First-principles data

- Ag4AuF5 (space group Immm): DFT (r2SCAN) cell volume per atom 16 Å^3/atom
- BaPbPtO3 (space group C2/m): DFT-PBEsol cell volume per atom 16 Å^3/atom
- Li2GeTe3 (space group #36): DFT (r2SCAN) cell volume per atom 31 Å^3/atom
- Ga2Al2As3Sb (space group #156): DFT (r2SCAN) cell volume per atom 24 Å^3/atom
- Mg12ZnGa3 (space group #123): DFT (r2SCAN) cell volume per atom 20 Å^3/atom
- PtGe2 (space group #64): DFT (r2SCAN) cell volume per atom 17 Å^3/atom [experiment: PtGe2 (Pnnm): volume 17.39 Å³/atom (diffraction)]
- Ag2CdGeTe4 (space group #121): DFT (LDA) cell volume per atom 31 Å^3/atom
- TaIr (space group P21/m): DFT (r2SCAN) cell volume per atom 16 Å^3/atom [experiment: TaIr (Pmma): volume 15.47 Å³/atom (diffraction)]
- CdHg2S2Se (space group #36), under an applied pressure of 3 GPa: GAM cell volume per atom 27 Å^3/atom
- LiNb6O12 (space group #14): r2SCANh cell volume per atom 11 Å^3/atom
- PdSe2 (space group #14): rVV10 cell volume per atom 23 Å^3/atom [experiment: PdSe2 (Pbca): volume 21.20 Å³/atom (diffraction)]
- Ba2SrAs2 (space group #164): WC cell volume per atom 35 Å^3/atom
- CuInGa (space group #47): DFT (r2SCAN) cell volume per atom 18 Å^3/atom
- K3NaBaW3O12 (space group #206): DFT (r2SCAN) cell volume per atom 18 Å^3/atom
- zircon-type LuCrO4, spins antiparallel between neighbouring (001) planes: DFT (r2SCAN) cell volume per atom 13 Å^3/atom [experiment: LuCrO4 (I41/amd): volume 12.76 Å³/atom (diffraction)]
- Rb2Te2 (space group #55): r2SCAN+rVV10 cell volume per atom 39 Å^3/atom